First-principles data

Nb3VS10 in Pm by PBEsol -> electron band mass 0.88 m_0
zirconium diselenide (ZrSe2) in I4/m, tetragonal by r²SCAN+rVV10 -> energy above the convex hull 92 meV atom⁻¹, atomisation energy per atom 5.27 eV atom⁻¹, density 4.57 g/cm3; vs measured: ZrSe2 (P-3m1): cohesive energy = 5.09 eV per atom (heats of formation), density = 5.47 g/cm³
ZnTiSbP3O12 in R3c, rhombohedral by r2SCAN -> size of the Ti NMR quadrupolar coupling CQ 6.46 MHz, maximum titanium nuclear quadrupole resonance (NQR) frequency 1.38 MHz, zz component of the Sb electric-field-gradient tensor in its principal axis system -15.6 ×10²¹ V/m², η of the EFG at Sb 0.00, size of the Sb NMR quadrupolar coupling CQ 204 MHz, maximum antimony nuclear quadrupole resonance (NQR) frequency 61.3 MHz
Pd2SrP2 in I4/mmm, tetragonal by r2SCAN -> frequency of the highest phonon mode 386 cm⁻¹, first moment of the normalized phonon density of states 163 cm⁻¹, Debye temperature from the mean phonon frequency 312 K, width of the widest forbidden frequency range between phonon bands 65 cm⁻¹, zero-point vibrational energy (ZPVE) 30.3 meV atom⁻¹, gravimetric heat capacity at constant volume (298 K) 0.323 kJ/(kg K); vs measured: Debye temperature = 302 K (single crystal, calorimetric, relaxation calorimetry)
Hf3C in Immm, orthorhombic by r2SCAN -> DOS within ~0.2 eV of EF 0.732 states/eV per atom, average vF 3.432 10⁵ m/s
SnCo2Hf2Sb in P321, trigonal by r²SCAN+DMFT at 600 K with no U on the anions and a fixed double counting -> daylight transmittance of a 10 nm film of the metal from dynamical mean-field theory 22 %, energy gap of the paramagnetic phase in the DMFT optical-response calculation 0.0 eV, DMFT optical conductivity integrated up to 0.5 eV, normalized to the band-structure value 104 %, DMFT-calculated linear absorption coefficient for 5000 nm light 9.4 per μm, reflectivity at 5000 nm (DMFT) 61 %, solar-weighted absorptance of a smooth, flat surface from dynamical mean-field theory 47 %
Sc2Co3Pd in P63/mmc by r²SCAN+SOC -> orbital moment μL of Co for spins parallel to the c axis 0.062 μB, orbital moment μL of Pd for spins parallel to the c axis 0.005 μB, Co orbital magnetic moment (spin quantization axis along a) 0.060 μB
ZnRh6Ru in P4/mmm, tetragonal by r2SCAN -> ωp 5.53 eV, RMS Fermi velocity 4.19 ×10⁵ m/s, ρλ 7.28 ×10⁻¹⁶ Ω m², minimum plasma frequency 3.91 eV, largest principal plasma frequency 6.18 eV, resistivity–mean free path product along the best axis 5.84 ×10⁻¹⁶ Ω m²